Calculated properties

Ca2FeSbO6 [I4/m, tetragonal]
functional: r2SCAN+U
net magnetic moment: 0.00 μB/atom

MgCoO2 [P2_1/m, monoclinic]
functional: r2SCAN+U
energy above hull: 4 meV/atom
density: 5.04 g/cm³

Ba4Pd4In [P4_2/n, tetragonal]
functional: r2SCAN
resistivity times mean free path along worst axis: 41.1 ×10⁻¹⁶ Ω m²

2H-WSe2 [P6_3/mmc, hexagonal], +4.5% [11-20]/[0001] shear strain
functional: PET-OMat-S+D3(BJ) (machine-learned potential)
mean lattice thermal conductivity at 300 K: 32.73 W/(m K)
lattice thermal conductivity across the c axis at 300 K: 48.15 W/(m K)
lattice thermal conductivity along the c axis at 300 K: 1.890 W/(m K)
mean lattice thermal conductivity at 300 K with a single isotope of each element: 35.47 W/(m K)
experiment: unstrained WSe2 (P63/mmc): thermal conductivity = 40 W/(m K) (in the basal plane, 295 K, time-domain thermoreflectance), thermal conductivity = 2 W/(m K) (along c, bulk)

HfZrO4 [Pc], La on Hf's site next to Y on Zr's site, an ordered alloy
functional: HSE06
remark: the host may rearrange around La_Hf–Y_Zr(+2); shallow levels aren't counted
highest stable charge: 2 e

CsHgNbCl6 [P312, trigonal]
functional: r2SCAN+rVV10
band centre from the valence band top (filled shells, Cl 3p): -2.96 eV

ordered Hg0.25Zn0.75Se [P3m1, trigonal]
functional: LDA
computed band gap: 0.16 eV

Sc3SiS2 [Immm, orthorhombic]
functional: PBEsol
formation energy: -1.61 eV/atom

P-3m1 MgBr2(0001) on F-43m BeS(111)A, fit 4
functional: r2SCAN+rVV10 with HSE06 band edges
valence offset (film less substrate): -1.78 eV
conduction offset (film less substrate): -0.403 eV

CaMgTl2BrCl5 [P1, triclinic], at a pressure of 3 GPa
functional: LDA
volume: 23.8 Å³/atom

LiPu4F10 [P-1, triclinic]
functional: r2SCAN+U
volume: 15.9 Å³/atom

Mg2TaN3(110) slab [C2/c, monoclinic], 5.0 Å thick film
functional: HSE06
computed band gap: 2.87 eV

β-Ga2O3 [C2/m, monoclinic], Zn–vacancy pair moving on the Ga sublattice, net charge -4
functional: HSE06
remark: The guest and the vacancy have formal charges of one sign, so they may repel, and be kept together only by the definition
migration barrier (along [0 0 1]): 2.14 eV
top of the highest hop in which the guest moves: 1.19 eV

orthorhombic AgInS2, missing S atom (VS), on the 4a site, fractional coordinates 0.09, 0.13, 0.38
functional: r2SCAN with HSE06 band edges
transition level above valence band (+2/0): 0.54 eV
transition level below conduction band (+2/0): 1.07 eV

Mg14MnGa [P-6m2, hexagonal], neutral interstitial N atom (N_i), periodic cell with 48 atoms
functional: PBEsol+DMFT
largest lasting moment of a d shell in the paramagnet: 3.411 μB
largest instantaneous moment of a d shell: 3.515 μB

CrB-type ZrAl [Cmcm]
functional: r2SCAN
bulk modulus: 115 GPa

RbAgPo [P6_3/mmc, hexagonal]
functional: HSE06
computed least direct gap: 0.46 eV
computed band gap with spin-orbit coupling: 0.00 eV

Fe2CrI8 [Cm, monoclinic]
functional: r2SCAN+U+rVV10
mean Bader charge (Fe): 1.07 e
mean Bader charge (Cr): 1.23 e
mean Bader charge (I): -0.42 e

K3BAs2 [C2/c, monoclinic], Si incorporated on the B sublattice (SiB)
functional: r2SCAN+rVV10 with HSE06 band edges
unpaired electrons (charge +1): 0.00
unpaired electrons (charge 0): 1
unpaired electrons (charge -1): 0.00

alpha-TeO2, Br incorporated on the O sublattice (BrO), 1 in every 16 substituted
functional: PBEsol
net spin moment of the cell: 0.969 μB
largest spin moment on one atom: 0.136 μB

Fe4Co [R-3m, rhombohedral]
functional: r2SCAN+SOC
spin magnetisation: 2.52 T

MgAuIn [P-62m]
functional: r2SCAN
formation energy: -0.40 eV/atom

Sr3Hg2 [P4/mbm, tetragonal]
functional: r2SCAN
remark: metallic, and in good metals electrons carry most of the heat
bulk over shear modulus: 3.19
longitudinal sound speed: 2.44 km/s
transverse sound speed: 1.15 km/s
mean sound speed: 1.29 km/s
Debye temperature: 116 K
minimum lattice thermal conductivity: 0.24 W/(m K)

SrCuMnGe2 [I-4m2, tetragonal], ε_[001] = +1%, uniaxial
functional: PBEsol
energy relative to the unstrained cell: 0.389 meV/atom
uniaxial stress, positive in tension: 0.822 GPa